{"formula": "Gd4RuCd", "sg": "F-43m", "xc": "DFT (r2SCAN)", "mean Bader charge (Gd) [e]": 0.91, "mean Bader charge (Ru) [e]": -2.34, "mean Bader charge (Cd) [e]": -1.25}
{"formula": "rhombohedral titanium disulphide", "sg": "R3m", "xc": "DFT (LDA)", "volume [Å³/atom]": 17.5, "expt.": "TiS2 (C2/m): volume 39.12 Å³/atom (diffraction)"}
{"formula": "trigonal Pd2IrTe6", "sg": "P-31m", "xc": "r²SCAN+rVV10", "states at the Fermi level [per eV per atom]": 0.31}
{"formula": "alpha-trigermanium tetranitride", "xc": "DFT (r2SCAN)", "powder d [pm/V]": 1.94, "largest d with pump and harmonic polarised alike [pm/V]": 2.89, "Miller ratio [pm/V]": 0.036}